Calculated properties

formula, space group, theory, average volume per atom [Å³ per atom], measured
ScTi3P2, I4mm, PET-OMAD-S (machine-learned potential), 15, -
Co3CdN, Pm-3m, PBEsol, 11, volume = 11.34 Å³/atom (diffraction)
Hf(SO₄)₂ (hafnium disulfate), No. 62, r2SCAN, 12, -
fluorite-type tin(IV) oxide, -, HSE06, 11, SnO2 (P42/mnm): volume = 11.91 Å³/atom (diffraction)
BaTeF6, C2/m, SevenNet-l3i5 (machine-learned potential), 26, BaTeF6 (Fdd2): volume = 16.11 Å³/atom (diffraction)
Cs₂ZrBr₂F₄, No. 139, r²SCAN+rVV10, 26, -
Ta₅CN₄, No. 166, MACE-MPA-0 (machine-learned potential), 11, -
La₂AgBiS₅, No. 62, r2SCAN, 24, -